Calculated properties

Ga2Te5 (space group Cmc21) | r²SCAN+rVV10 (remark: without LO-TO splitting) | ω_max(Γ) 250 cm-1
CaScAu2Ga2 (space group P-3m1), at 4 GPa | r²SCAN+SOC | density of states N(E) averaged over approximately EF ± 0.2 eV 0.367 states/eV per atom
LaFeP (space group P4/nmm) | r²SCAN+rVV10 | Fermi-level density of states 0.23 per eV per atom
Ti6Nb4CoPd (space group I4/mmm), +1.5% biaxial strain in the (110) plane | DFT (LDA) (remark: doubtful) | E_strained − E_unstrained 2.850 meV per atom
MgAs2I8 (space group P-1) | r²SCAN+rVV10 | electric field gradient Vzz at Mg -0.71 ×10²¹ V/m² | EFG asymmetry (Mg) 0.85 | magnitude of CQ(Mg) 3.44 MHz | highest nuclear quadrupole resonance frequency of magnesium 0.932 MHz | electric field gradient Vzz at As -9.03 ×10²¹ V/m² | EFG asymmetry (As) 0.54
ZrTi3As4 (space group P3m1) | DFT-r2SCAN | ε′(633 nm) 1.9 | imaginary part of the dielectric function at 633 nm 16
CoMnGaCrN4 (space group Amm2) | DFT-r2SCAN | max. atomic moment 3.30 μB | spontaneous magnetization 0.00 T | absolute spin polarisation at the Fermi level 0.00 %
ZrMoSi (space group I4/mmm) | DFT-r2SCAN | magnitude of CQ(Mo) 0.569 MHz | highest nuclear quadrupole resonance frequency of molybdenum 0.162 MHz | electric field gradient Vzz at Si -0.21 ×10²¹ V/m² | EFG asymmetry (Si) 0.01
Sr3Sc2IrO9 (space group P-3m1) | r²SCAN+SOC | magneto-crystalline anisotropy energy density K_MCA 2.69 MJ/m³ | magnetic anisotropy energy (MAE) 3.3 meV per magnetic atom
BaHf(PO4)2 (space group P-3m1), V_O, Wyckoff position 2d (1/3, 2/3, 0.06), most favorable growth conditions for the defect | r²SCAN with HSE06 band edges (remark: further charges may be stable; The perfect crystal gains by a distortion that a defect or a carrier set off in another calculation, so it is probably unstable at 0 K, and these numbers are for the undistorted form; From another starting structure this defect rearranged the whole cell, so a lower form exists, its energies are upper limits, and its levels may be wrong) | ΔHf (EF = E_VBM + Eg/2) 0.89 eV
CrCoPt2 (space group P4/mmm), under biaxial strain of +4.5% in the (001) plane, other dimensions fixed | DFT-r2SCAN (remark: doubtful) | ⟨vF⟩ 2.671 10⁵ m/s
Mg9Ge5 (space group R-3) | r²SCAN+SOC | VB spin splitting 0.00 meV | linear-in-k valence-band spin-splitting parameter 0.00 eV Å | magnitude of the conduction-band spin splitting 0.00 meV | spin-splitting strength α in the conduction band 0.00 eV Å
Bi2Fe4O9 (space group Pbam) | DFT-r2SCAN | lattice parameter a 8.010 angstrom | b 8.455 angstrom | unit cell dimension c 6.008 angstrom; vs observed: a = 7.976, b = 8.444, c = 6.006 Å (orthorhombic Pbam, 300 K, neutron powder diffraction, on the paper's own axes)
CaIr2P (space group I41/amd) | DFT-r2SCAN | cell volume per atom 17 A^3/atom
MgTa2O6 (space group P42/mnm), (110) surface, ending in 2 O over O | DFT-r2SCAN | γ_surf 1.2 J m⁻²
BaMg2Ge2 (space group I4/mmm) | r²SCAN+SOC (remark: The undoped crystal's own electrons and holes change the coefficient by 10 μV/K or more up to 10²⁰ per cm³ at 300 K, up to 10²¹ at 600 K and up to 10²¹ at 900 K, and the second set's often at heavier doping and lower temperature too. Those values, of which some even have their sign reversed, hang on the overlap, and on giving electrons and holes the same relaxation time. r2SCAN can close a real gap. HSE06 gives these bands no gap) | intrinsic thermopower at 300 K with a scattering rate proportional to the density of states 15 uV/K | intrinsic thermopower at 600 K with a scattering rate proportional to the density of states 21 uV/K | intrinsic thermopower at 900 K with a scattering rate proportional to the density of states 20 uV/K